DFT results

Crystal  Space group  System  Method  Longitudinal speed of sound in a polycrystal [km/s]  Transverse speed of sound in a polycrystal [km/s]  Elastic Debye temperature [K]  measured
SrBi3  Pm-3m  -  PET-OMAD-S (machine-learned potential)  2.733  1.386  147.4  -
MoNiAl2  Fm-3m  -  PET-OMAD-S (machine-learned potential)  5.901  2.754  389.5  -
In3GaSb3P  Pm  -  MACE-MPA-0 (machine-learned potential)  3.696  1.926  202.0  -
B3SbAs2  Imm2  -  PBEsol  6.981  4.429  588.3  -
L12 AlCu3  -  -  PBEsol  5.422  2.659  388.2  -
zinc telluride (ZnTe)  -  -1% biaxial strain in the (110) plane  PBEsol  3.870  2.042  224.9  unstrained ZnTe (F-43m): longitudinal speed of sound 3.8 km/s (298 K), Debye temperature 223 K
beta-trilithium antimonide  -  -2.25% uniaxial strain along [111]  PBEsol  4.625  2.879  369.5  -
rock salt strontium monotelluride  Fm-3m  -  PET-OMAD-S (machine-learned potential)  3.469  2.028  202.6  -
ordered Sn0.625Si0.375  P-43m  -  PBEsol  4.451  2.539  274.1  -
zinc blende boron monophosphide  -  -0.75% uniaxial strain along [111]  PBEsol  11.41  7.391  1071  unstrained BP (F-43m): Debye temperature 950 K (calorimetric, T→0 limit from published cryogenic heat capacities)
rock salt calcium monoselenide  Fm-3m  -1.2% biaxial strain in the (001) plane  PBEsol  5.137  3.022  342.6  -
MgAgSb  F-43m  -  PET-OMAD-S (machine-learned potential)  3.633  1.566  186.4  MgAgSb (I-4c2): longitudinal speed of sound 3.36 km/s, transverse speed of sound 1.715 km/s
cadmium monoxide (CdO)  Fm-3m  -  PET-OMAD-S (machine-learned potential)  4.975  2.439  347.3  Debye temperature 450 K
frankdicksonite (barium difluoride)  -  -  PBEsol  4.386  2.266  282.1  longitudinal speed of sound 4.35 km/s (fluorite, polycrystal), transverse speed of sound 2.28 km/s (fluorite, polycrystal), Debye temperature 286 K (fluorite, low-temperature limit)
antiperovskite CdCNi3  -  -  PET-OMAD-S (machine-learned potential)  5.739  2.887  433.0  Debye temperature 352 K (calorimetric, specific heat)
ordered In0.5Al0.5P  P3m1  -4.5% biaxial strain in the (0001) plane  PBEsol  6.053  3.031  365.2  -
In3BP4  P-43m  -  GFN1-xTB (tight binding)  5.112  2.504  297.2  -
AlBN2  P3m1  +2.4% biaxial strain in the (10-10) plane  PBEsol  11.00  6.322  1024  -
ZnSiN2  R-3m  +1.5% uniaxial strain along [1-100]  PBEsol  8.323  4.572  740.4  -
ordered AlAs0.5Sb0.5  P-4m2  -0.75% biaxial strain in the (001) plane  PBEsol  5.180  2.882  323.8  -